Computed values

indium fluoride (space group Pnma) | DFT (r2SCAN) | volume: 11 Å³/atom; vs expt.: InF3 (R-3c): volume 15.19 Å³/atom (diffraction)
Mg3GeO (space group Imma) | hybrid DFT (HSE06) | volume: 15 Å³/atom
TmDyRb2Se4 (space group P2/m) | r2SCAN+rVV10 | volume: 30 Å³/atom
BST50 (space group P4mm), ε_biax = -0.8% in the (001) plane | DFT (PBEsol) | volume: 12 Å³/atom